DFT results

[r²SCAN+rVV10 with HSE06 band edges] Pbam PbZrO3(100) on P43212 Cu2S(101): VBM of the film relative to the substrate = -1.36 eV, CBM of the film relative to the substrate = 0.85 eV
[DFT-r2SCAN] Ni4Ca2Ge3P [P4mm]: formation energy from the elements = -0.65 eV atom⁻¹
[DFT-r2SCAN] Sc2InC [P63/mmc]: mean Bader effective charge QB of Sc = 1.64 e, mean Bader effective charge QB of In = -1.04 e, mean Bader effective charge QB of C = -2.24 e
[MACE-MPA-0+D3(BJ) (machine-learned potential)] InSbSe3 [Cmc21] (remark: without LO-TO splitting): highest-frequency Γ mode without LO–TO splitting = 211 cm-1
[DFT-HSE06] Rh3NdC [Pm-3m], CB electrons: Seebeck coefficient S at T = 600 K and doping concentration 1e+18 cm⁻³ = -8 μV K⁻¹, Seebeck coefficient S at T = 600 K and doping concentration 1e+19 cm⁻³ = -8 μV K⁻¹, Seebeck coefficient S at T = 600 K and doping concentration 1e+20 cm⁻³ = -9 μV K⁻¹, Seebeck coefficient S at T = 600 K and doping concentration 1e+21 cm⁻³ = -11 μV K⁻¹
[DFT-r2SCAN] NbFeLi4Po2O12 [P1]: shortest Fe–O bond length = 1.92 Å, shortest Li–O bond length = 1.92 Å, shortest Nb–O bond length = 1.92 Å, shortest Po–O bond length = 2.02 Å
[DFT-r2SCAN] Ga3Hf [Pm-3m]: Re(ε) at 633 nm = -9.7, absorptive part ε2 of the complex permittivity for 633 nm light = 15
[DFT-r2SCAN] CaGa2As2 [P63/mmc], at 600 K: lattice contribution to the thermal conductivity parallel to a = 3.8 W/mK, lattice thermal conductivity along [010] = 3.8 W/mK, lattice thermal conductivity κl in the c direction = 2.9 W/mK
[r²SCAN+rVV10 shifted to the HSE06 gap] ZnHgSe2 [Cm]: RI (long-wavelength limit) = 2.85, optical dielectric constant = 8.12, optical constant n at 589 nm = 2.99, birefringence Δn at long wavelengths = 0.049, birefringence (λ = 589 nm) = 0.087, direct absorption edge (α = 1 μm⁻¹) = 0.99 eV
[rev-vdW-DF2] AsSeI [P21/m]: average volume per atom = 31.2 Å^3/atom [observed: AsSeI (P21/c): volume = 30.09 Å³/atom (diffraction)]
[LAK] KV2O13I3 [Ima2]: formation energy from the elements = -1.33 eV atom⁻¹
[r²SCAN+rVV10] AgSbS16F6 [C2/c]: highest Γ-point phonon frequency without LO–TO splitting = 646 cm-1, absolute Raman efficiency of the dominant line in the 120–400 cm⁻¹ window = 770.2 10⁻⁹ per cm and steradian, integrated intensity of the strongest Raman peak between 120 and 400 cm⁻¹ relative to the whole spectrum = 12 %, combined scattering efficiency of all Raman peaks from 120 to 400 cm⁻¹ (longitudinal optical phonons omitted) = 2211.1 10⁻⁹ per cm and steradian
[DFT-r2SCAN] B1 CdO, -0.8% (001) biaxial strain: average volume per atom = 12.9 Å^3/atom [observed: unstrained CdO (Fm-3m): volume = 12.94 Å³/atom (diffraction)]
[DFT-r2SCAN] Pt, (100) face, Pt-terminated, with Pt beneath: work function = 5.75 eV [observed: work function = 5.8 eV (single crystal, (100) face, hex reconstructed surface)]
[r²SCAN+rVV10] Ba2YAlS5 [Cmc21]: root-mean-square displacement of aluminum atoms along a at 298 K = 0.092 Å, rms vibrational amplitude of Al in the b direction at 298 K = 0.098 Å, square root of the c-axis mean-square displacement (MSD) of Al at 298 K = 0.108 Å, root-mean-square displacement of sulfur atoms along a at 298 K = 0.093 Å, rms vibrational amplitude of S in the b direction at 298 K = 0.104 Å, square root of the c-axis mean-square displacement (MSD) of S at 298 K = 0.106 Å
[DFT-r2SCAN] Ti2Ga on GaN(10-10): specific interfacial energy = -0.60 J m⁻²